When C2H4N8O6 (P-1) is measured, the volume is 10.76 Å³/atom (100 K, diffraction). C<sub>2</sub>H<sub>4</sub>N<sub>8</sub>O<sub>6</sub> (P-1) was studied in r²SCAN+rVV10, where its cell volume per atom equals 10.3 A^3/atom.
Within HSE06, Ca<sub>4</sub>N<sub>2</sub>Se (Cmcm) (at a pressure of 10 GPa) is found to have a cell volume per atom of 17.6 A^3/atom.
Within LDA, SnPbSi2O8 (C2/m) is found to have a cell volume per atom of 10.1 A^3/atom.
Within PET-OMAD-S (machine-learned potential), Sn3Si2 (R3m) is found to have a cell volume per atom of 28.3 A^3/atom.
Within r2SCAN, La4Pa3ZrN8 (R-3m) is found to have a cell volume per atom of 16.1 A^3/atom.
RbCsI<sub>2</sub>Se<sub>6</sub> (Pm) was studied in PBEsol, where its cell volume per atom equals 35.2 A^3/atom.
CdNi<sub>2</sub>Si<sub>2</sub> (I4/mmm) was studied in PBEsol, where its cell volume per atom equals 14.2 A^3/atom.
Within rev-vdW-DF2, colquiriite-type lithium strontium aluminum fluoride is found to have a cell volume per atom of 12.9 A^3/atom.
Within r2SCAN, TaMn<sub>2</sub>B<sub>4</sub> (Immm) is found to have a cell volume per atom of 8.8 A^3/atom.
Within r²SCAN+U, CoTiWO<sub>6</sub> (P-31c) is found to have a cell volume per atom of 10.9 A^3/atom.
Ag<sub>2</sub>CuAl (P4/mmm) was studied in HISS, where its cell volume per atom equals 15.5 A^3/atom.
C<sub>2</sub>GeSi<sub>5</sub> (Pmm2) was studied in rev-vdW-DF2, where its cell volume per atom equals 15.4 A^3/atom.
Ba<sub>2</sub>SbBr (R-3m) was studied in r2SCAN, where its cell volume per atom equals 42.8 A^3/atom.
Within PBEsol, WV<sub>2</sub>SiC<sub>4</sub> (P3m1) is found to have a cell volume per atom of 11.3 A^3/atom.
Within r2SCAN, MgVIrZn (F-43m) is found to have a cell volume per atom of 14.3 A^3/atom.
Within r2SCAN, Ca<sub>2</sub>GaAlO<sub>5</sub> (Ima2) is found to have a cell volume per atom of 11.8 A^3/atom.
Within r2SCAN, V<sub>3</sub>W<sub>5</sub> (Im-3m) is found to have a cell volume per atom of 14.8 A^3/atom.
As measured, Gd2S3 (Pnma) has a volume of 22.06 Å³/atom (293 K, diffraction). Within PBEsol, alpha-gadolinium sesquisulfide is found to have a cell volume per atom of 21.3 A^3/atom.
Within LDA, Hf<sub>3</sub>Fe (Pnma) is found to have a cell volume per atom of 18.0 A^3/atom.
Within r2SCAN, BeZn<sub>2</sub>Se<sub>2</sub>Te (P3m1) ((10-10) in-plane biaxial strain of +2.25%) is found to have a cell volume per atom of 23.4 A^3/atom.
Na<sub>2</sub>MgCoF<sub>7</sub> (Imma) was studied in r²SCAN+U, where its cell volume per atom equals 12.2 A^3/atom.
Within r2SCAN, Ta5Mo4Cr (P4/mmm) is found to have a cell volume per atom of 16.3 A^3/atom.
ScGaV<sub>2</sub>O<sub>8</sub> (P-1) was studied in r2SCAN, where its cell volume per atom equals 10.2 A^3/atom.
Ba2GdReO6 (Fm-3m) was studied in r2SCAN, where its cell volume per atom equals 15.1 A^3/atom.
Cs<sub>2</sub>KAgO<sub>2</sub> (Pnnm) was studied in r²SCAN+rVV10, where its cell volume per atom equals 25.2 A^3/atom.
As15Te2S16Br15 (P1) was studied in HSE06+D3, where its cell volume per atom equals 24.8 A^3/atom.
Within r2SCAN, Sr<sub>2</sub>Au<sub>3</sub>Ge (R-3m) ((0001) in-plane biaxial strain of +0.75%) is found to have a cell volume per atom of 22.9 A^3/atom.
Within r2SCAN, Sr<sub>2</sub>BiTaO<sub>6</sub> (Fm-3m) is found to have a cell volume per atom of 15.4 A^3/atom.
Within r2SCAN, Ti<sub>2</sub>Si<sub>2</sub>CrC<sub>5</sub> (P3m1) is found to have a cell volume per atom of 11.7 A^3/atom.
Within r2SCAN, InGa<sub>3</sub>NAs<sub>3</sub> (Amm2) is found to have a cell volume per atom of 21.0 A^3/atom.
AgPb<sub>2</sub>TeO<sub>6</sub> (R3) was studied in r2SCAN, where its cell volume per atom equals 14.8 A^3/atom.
Within r2SCAN, CaRuIr<sub>2</sub>Ga<sub>4</sub> (R-3m) is found to have a cell volume per atom of 16.7 A^3/atom.